formula, space group, system, functional, remark, result, measured
ordered GaTe₀.₅Se₀.₅, "P6̄m2, hexagonal", -, r²SCAN+D3(BJ), -, calculated smallest valence-to-conduction band gap at the same k-point 0.631 eV, "GaTe0.5Se0.5 (alloy, monoclinic, C2/m): band gap 1.8 eV (nanostructure, photoluminescence)"
Ba3 Co2 O9 Ru1, "Cm, monoclinic", -, HSE, -, calculated energy gap 2.62 eV, -
Ni2 Sc1 Zr1, "Amm2, orthorhombic", -, r²SCAN, -, main component Vzz of the EFG tensor at Sc -0.78 ×10²¹ V/m²; Sc quadrupolar asymmetry parameter ηQ 0.43; Sc quadrupolar coupling constant CQ (absolute value) 4.17 MHz; highest Sc NQR frequency 0.877 MHz; main component Vzz of the EFG tensor at Zr 2.09 ×10²¹ V/m²; Zr quadrupolar asymmetry parameter ηQ 0.03, -
amorphous FeBP alloy (atomic ratio Fe:B:P = 68:13:19), -, -, r²SCAN, a learned potential made the glass; this method failed its lab check, vibrational thermal conductivity κ_vib (300 K) 0.83 W/(m·K), -
Br5 Mn1 Rb1 Sn1, "C2/c, monoclinic", -, r²SCAN + SOC, -, magnetic anisotropy energy density 0.021 MJ/m³; magneto-crystalline anisotropy energy E_MCA 0.038 meV per magnetic atom, -
CaFe4P12, Im-3, -, r²SCAN, -, calcium 3d density of states at the Fermi energy per eV per calcium atom 0.089; iron 3d density of states at the Fermi energy per eV per iron atom 1.23; phosphorus 3p density of states at the Fermi energy per eV per phosphorus atom 0.15, -
Pd3InSb2, P21/m, -, r²SCAN, -, ε2 at 0.5 eV excluding the intraband (Drude) term 78; ε2 at 0.75 eV excluding the intraband (Drude) term 55; ε2 at 1 eV excluding the intraband (Drude) term 40; ε2 at 1.25 eV excluding the intraband (Drude) term 29; ε2 at 1.5 eV excluding the intraband (Drude) term 30; ε2 at 2 eV excluding the intraband (Drude) term 22, -
In1 Mg2 Sn1 Sr1, "I4mm, tetragonal", -, optB88-vdW, -, V/N 28.4 Å^3/atom, -
C₆H₁₀Cl₄N₄Pt, "P1̄, triclinic", -, HISS, doubtful, harmonic mean of the directional hole effective masses 4.721 m_e, -
AsSCl, P-1, -, DFT-LDA, doubtful: it includes the strain energy of another functional's geometry, heat of formation -0.48 eV/atom, -
sulvanite Cu₃NbS₄, -, missing Cu atom (V_Cu), r²SCAN with HSE06 band edges, -, (0/1-) acceptor level above the valence band 0.18 eV; (0/1-) acceptor level below the conduction band 2.44 eV, -
Er1 Rh2 Si2, "I4/mmm, tetragonal", "(001) surface, a half-occupied layer of Er termination above Si", r²SCAN, -, Δz of surface Er (positive away from the slab center) -0.41 Å, -
Ga2 N2 Yb1, "P6₃/mmc, hexagonal", (101̄1) surface, r²SCAN, -, vacuum work function 3.03 eV, -
Sb3AsN4O4, P1, -, GGA-PBEsol, -, static dielectric constant 8.2, -
ordered Sr₂MgW₀.₂Mo₀.₈O₆, "P1̄, triclinic", -, r²SCAN, -, effective mass of electrons (3° from the normal to the a–c plane) 1.2 m_e; electron effective mass at 2° from the a axis 2.2 m_e; electron effective mass in a direction tilted 2 degrees from the perpendicular to the ab plane 14 m_e, -
HfTi5Ru4, P4/mmm, -, r²SCAN, -, unscreened Drude plasma frequency ħω_p 3.44 eV; lowest bare plasma energy over all polarisations 2.51 eV; energy of the lowest plasmon mode 10.89 eV; absorptance averaged over the solar spectrum in the opaque limit 42 %; T_lum (film thickness 10 nm) 13 %; spectral width of the hyperbolic regime 0.00 eV, -
Tl2FeP2O6, C2/m, -, r²SCAN+U, -, heat of formation -1.86 eV/atom, -
Mg4 Zn3, "P6₃/m, hexagonal", "(0001) surface, 11.5 Å slab", HSE, -, "near-Fermi-level density of states (DOS, window half-width ≈ 0.2 eV) 0.353 states/eV per atom", -
Cl4 K1 Li1 Pb1, "P2₁/m, monoclinic", -, r²SCAN+rVV10, -, occupied Cl 3p band centre relative to the VBM -1.49 eV, -
C1 Cd1 Hf1 Nb1, "P2/m, monoclinic", -, GGA-PBEsol, -, θD from the mean sound velocity 347.9 K, -
Ag1 Cd1 Ga1 Se3, "Cm, monoclinic", -, GGA-PBEsol, -, lowest optical-branch frequency at the BZ center (negative for an imaginary mode) 28.96 cm-1, -
Ca2 Sr5, "C2/c, monoclinic", -, r²SCAN, -, stiffness coefficient c44 6.1 GPa; stiffness coefficient c55 11.4 GPa; stiffness coefficient c66 6.2 GPa; stiffness coefficient c15 2.4 GPa; stiffness coefficient c25 -5.6 GPa; stiffness coefficient c35 1.8 GPa, -
Bi1 S1, "P3̄m1, trigonal", -, r²SCAN+rVV10, -, B0 36 GPa, -
CsZn2InCl6, C2/c, -, r²SCAN+rVV10, -, E_hull 36 meV per atom; E_coh 2.99 eV/atom; mass density 3.44 g/cc, -